compound & space group & case & expt. & theory & remark & result \\
\hline
HfSSe & C2/m & sheet, 2 layers & - & PET-OMAD-S+D3(BJ) (machine-learned potential) & - & cleaving energy 0.7 J/m² \\
face-centered cubic Pb & - & at 1 gigapascals & Pb (Fm-3m) at ambient pressure: volume = 30.32 Å³/atom (diffraction) & AM05 & - & volume per atom 30 A^3/atom \\
Cs$_{4}$CoO$_{4}$ & I$\bar{4}$2m & - & - & DFT-PBE & - & volume per atom 33 A^3/atom \\
MgCaO2 & R-3m & - & - & DFT-PBEsol & - & Voigt–Reuss–Hill shear modulus 86.54 GPa; VRH Young's modulus 213.0 GPa; second-order elastic constant C$_{11}$ 241.4 GPa; second-order elastic constant C$_{12}$ 81.11 GPa; second-order elastic constant C$_{13}$ 67.31 GPa \\
NbSe$_{2}$ & P6$_{3}$/mmc & 2D sheet, 3 layers thick & - & optB88-vdW & - & cleaving energy 0.4 J/m² \\
Cs2NaInF6:Cr³⁺ & - & - & - & our DFT code and PySCF (periodic CASCI) & - & ²E energy 1.949 eV; Stokes shift of the ⁴T_2 state 0.528 eV; emission energy E$_{em}$ 1.292 eV \\
V2MoSnH & Ama2 & - & - & DFT (r2SCAN) & - & ρ$_{calc}$ 8.22 g/cm3; cohesive energy 4.24 eV atom⁻¹; electronic DOS g(E$_{F}$) 0.50 per eV per atom \\
In3Ga3P5As & P3m1 & neutral As-on-Ga antisite (site 1 of 3), 36-atom cell, from the pure elements & - & DFT-PBE & doubtful & energy of formation 1.9 eV \\
TaWC & P3m1 & using the TaNbC cell parameters & - & DFT-PBEsol & - & minimum optical phonon frequency ω$_{min}$ at the Γ point (imaginary modes negative) 129.1 1/cm; phonon-limited basal-plane resistivity at 300 K 14.13 μΩ·cm; phonon-limited resistivity along the c axis at 300 K 11.91 μΩ·cm; λ$_{ep}$ 0.368; conduction-electron mean free path at 300 K 8.735 nm \\
La$_{2}$ReRuSi$_{2}$ & P$\bar{4}$m2 & - & - & DFT (r2SCAN) & - & net magnetization 0.0 μB/atom \\
Rb3Mn2OsH9 & R-3m & - & - & DFT (r2SCAN) & - & r2SCAN saturation magnetization μ_0M_s 0.00 T \\
ordered Zr$_{0.75}$Hf$_{0.25}$N & Cmmm & - & - & DFT (r2SCAN) & - & volume per atom 12 A^3/atom \\
ZnSiN$_{2}$ & R$\bar{3}$m & -2% (11$\bar{2}$0) biaxial strain & - & mBJ & - & calculated band gap E$_{g}$ 3.7 eV \\
MoCu$_{2}$Al & F$\bar{4}$3m & - & - & DFT-PBEsol & - & bulk elastic modulus 161 GPa \\
RuCoNiAl3 & P4mm & - & - & DFT-PBEsol & - & bulk elastic modulus 192 GPa \\
fluorite CdF$_{2}$ & Fm$\bar{3}$m & - & thermal conductivity = 4.4 W/(m K) (300 K, steady-state longitudinal heat flow) & PET-OMAD-S+D3(BJ) (machine-learned potential) & - & direction-averaged lattice contribution to the thermal conductivity at 300 K 4.280 W/m-K; κ$_{l}$,avg (300 K, no isotope scattering) 4.292 W/m-K \\
Cs$_{2}$AgCoCl$_{6}$ & Fm$\bar{3}$m & - & - & DFT (r2SCAN) & - & net magnetization 0.0 μB/atom \\
CsFe(CN)$_{3}$ & R3m & - & - & DFT-PBEsol & - & calculated minimum vertical gap between the valence and conduction bands 1.99 eV \\
Sn$_{2}$Si$_{4}$C$_{5}$Ge & Pm & aluminum incorporated on the tin sublattice (AlSn) (4-fold site), 1 out of 4 & - & DFT (r2SCAN) & - & unit-cell edge length a 4.611 Å; b 3.171 Å; unit cell dimension c 10.57 Å; mean dopant–neighbour distance over the 2 closest atoms 2.128 Å; relative change in volume per atom -2.768 % \\
CuBrCl$_{5}$ & P$\bar{1}$ & - & - & r²SCAN+rVV10 & - & ρ$_{calc}$ 2.76 g/cm3; energy relative to competing phases 107 meV atom⁻¹; cohesive energy 2.07 eV atom⁻¹ \\
LiCoTi$_{2}$O$_{6}$ & R3 & - & - & r²SCAN+rVV10 & - & calculated minimum vertical gap between the valence and conduction bands 1.72 eV \\
NaAs$_{3}$ & R$\bar{3}$m & - & - & WC & - & minimum optical phonon frequency ω$_{min}$ at the Γ point (imaginary modes negative) -87.21 1/cm \\
cubic perovskite TlMnCl$_{3}$ & Pm$\bar{3}$m & - & - & DFT (r2SCAN) & - & elastic shear modulus 19 GPa; Young's modulus 50 GPa \\
NbW$_{2}$MoS$_{8}$ & Cm & - & - & DFT-PBE & - & mean density of states in a window of roughly ±0.4 eV centred on E$_{F}$ 0.224 states/eV per atom \\